| formula | space group | system | theory | remark | result | measured |
|---|---|---|---|---|---|---|
| alpha-quartz SiO2 | P3221 | Hf on Si's site next to P on Si's site | DFT-r2SCAN | - | binding energy (positive if they attract) (Hf_Si(0) + P_Si(+1) → Hf_Si–P_Si(+1)) 0.36 eV | - |
| MgTiV2O8 | C2/m | (112) surface | DFT-r2SCAN | - | surface energy 0.58 J/m2 | - |
| Bi$_{2}$AsS$_{2}$ | C2/m | - | r2SCAN+rVV10 | - | formation energy -0.30 eV/atom | - |
| ordered In$_{0.4}$Ga$_{0.2}$Al$_{0.4}$As | I-4m2 | keeping the In$_{2}$GaAl$_{2}$Sb$_{5}$ lattice | B3LYP | - | calculated band gap 0.37 eV | - |
| BaB$_{4}$S$_{7}$ | Pmn2$_{1}$ | - | DFT-r2SCAN | - | electron Frohlich coupling 1.44; electron polaron binding 42 meV; electron polaron mass 1.0 m_e; hole Frohlich coupling 1.43; hole polaron binding 42 meV; hole polaron mass 0.95 m_e | - |
| BiCaO$_{3}$ | P2$_{1}$/c | - | r2SCAN + spin-orbit coupling | The undoped crystal's own electrons and holes change the coefficient by 10 μV/K or more up to 10¹⁹ per cm³ at 900 K, and the second set's often at heavier doping and lower temperature too. Those values hang on the gap, and on giving electrons and holes the same relaxation time. r2SCAN usually makes a gap too narrow. HSE06 gives these bands a gap of 1.44 eV | undoped Seebeck coefficient with scattering by density of states (600 K) -680 μV/K; undoped Seebeck coefficient with scattering by density of states (900 K) -439 μV/K | - |
| Cu(100) (Fm-3m) on top of CaWO$_{4}$(001) (I4$_{1}$/a) | - | - | r2SCAN+rVV10 | - | shortest distance across 2.09 Å; interface dipole 0.804 eV | - |
| BeCdSn2As4 | I-42m | - | r2SCAN+rVV10 | - | volume 24.7 Å³/atom | - |
| InAu$_{5}$Pd$_{6}$ | Immm | - | DFT-PBEsol | - | density of states within about 0.4 eV of the Fermi level 0.578 states/eV per atom | - |
| Al$_{4}$RhLaGe$_{2}$ | P4/mmm | - | DFT-r2SCAN | - | unscreened plasma energy of free electrons 3.32 eV; least unscreened plasma energy over polarisations 2.61 eV; lowest plasmon 15.63 eV; sunlight absorbed by an opaque piece 44 %; daylight through a 10 nm film 21 %; width of hyperbolic range 0.00 eV | - |
| BiIrZr | F-43m | CB electrons | HSE06 + spin-orbit coupling | - | highest power factor over relaxation time (300 K) 1.3 ×10¹⁰ W/(m K² s); highest power factor over relaxation time (600 K) 3.6 ×10¹⁰ W/(m K² s); highest power factor over relaxation time (900 K) 9.1 ×10¹⁰ W/(m K² s) | - |
| CuSrBaSi | R3m | - | r2SCAN+rVV10 | - | magnetic moment 0.00 μB/atom | - |
| PtTe2 | R-3m | - | r2SCAN+rVV10 | - | interband ε2 (3 eV) 12; interband ε2 (5 eV) 11 | - |
| PtRh$_{5}$Hf$_{2}$ | Pbam | - | DFT-r2SCAN | - | states at Fermi level with spin-orbit coupling 0.60 per eV per atom; cohesive energy with spin-orbit coupling 6.30 eV/atom | - |
| Ga$_{5}$La | I4/mmm | - | DFT-r2SCAN | - | unscreened plasma energy of free electrons 3.84 eV; least unscreened plasma energy over polarisations 2.02 eV; lowest plasmon 13.65 eV; plasmonic quality −ε1/ε2 at 633 nm 0.16; sunlight absorbed by an opaque piece 35 %; daylight through a 10 nm film 17 % | - |
| InLiS$_{2}$ | R-3m | - | r2SCAN+rVV10 | - | volume 18.5 Å³/atom | InLiS2 (Pna21): volume 22.43 Å³/atom (diffraction) |
| GaLa$_{2}$Ge$_{3}$ | C2 | - | vdW-DF2 | doubtful: it relaxed to a cell whose proportions differ from the given one's by over 8% | density of states within about 0.4 eV of the Fermi level 0.537 states/eV per atom | - |
| Ga$_{11}$Fe$_{4}$Ge | P2/m | - | DFT-r2SCAN | - | bulk modulus 112 GPa | - |
| chalcopyrite CdGeP$_{2}$ | I-42d | Mn$_\text{Ge}$ | r2SCAN with HSE06 band edges | - | emission width at 300 K (electron capture at charge 0) 0.22 eV | - |
| IrPtZnO$_{6}$ | P-31c | T/K = 600 | DFT-r2SCAN | - | frequency below which heat is carried in 100 nm grains (50%) 78 cm-1; frequency below which heat is carried in 100 nm grains (90%) 293 cm-1 | - |
| rhodium uranium oxide Rh₂UO₆ | P4₂/mnm, tetragonal | - | r2SCAN + spin-orbit coupling | The undoped crystal's own electrons and holes change the coefficient by 10 μV/K or more up to 10¹⁹ per cm³ at 600 K and up to 10²⁰ at 900 K, and the second set's often at heavier doping and lower temperature too. Those values hang on the gap, and on giving electrons and holes the same relaxation time. r2SCAN usually makes a gap too narrow. HSE06 gives these bands a gap of 1.96 eV | undoped Seebeck coefficient (a, 300 K) 635 μV/K; undoped Seebeck coefficient (a, 600 K) 419 μV/K; undoped Seebeck coefficient (a, 900 K) 323 μV/K; undoped Seebeck coefficient (c, 300 K) 934 μV/K; undoped Seebeck coefficient (c, 600 K) 513 μV/K; undoped Seebeck coefficient (c, 900 K) 362 μV/K | - |
| MoWNb$_{3}$ | C2/m | - | DFT-r2SCAN | - | mean Bader basin volume (Nb) 15.9 Å³; mean Bader basin volume (W) 19.4 Å³; mean Bader basin volume (Mo) 17.9 Å³ | - |
| PuYCl$_{6}$ | C2 | - | r2SCAN+rVV10 | - | volume 30.8 Å³/atom | - |
| TaCa$_{2}$Na$_{3}$Se$_{6}$ | C2/m | - | r2SCAN+rVV10 | - | field gradient Vzz (Ca) 0.28 ×10²¹ V/m²; field gradient's asymmetry (Ca) 0.15; quadrupole coupling size (Ca) 0.277 MHz; highest NQR line (Ca) 0.059 MHz; field gradient Vzz (Ta) -5.11 ×10²¹ V/m²; field gradient's asymmetry (Ta) 0.43 | - |